First-principles data

At the DFT-r2SCAN level, tetragonal manganese mononitride (+2.4% biaxial strain in the (001) plane) shows a unit cell dimension a of 3.048 Å, a c-axis length of 4.099 Å, a mass density of 6.013 g/cm³, a mean nearest-neighbour distance of 2.050 Å, a smallest first-neighbour distance of manganese of 2.050 Å and a distance from Mn to its farthest first-shell neighbor of 2.155 Å. When unstrained MnN (I4/mmm) is measured, a = 2.994, c = 4.175 Å (synchrotron powder X-ray diffraction).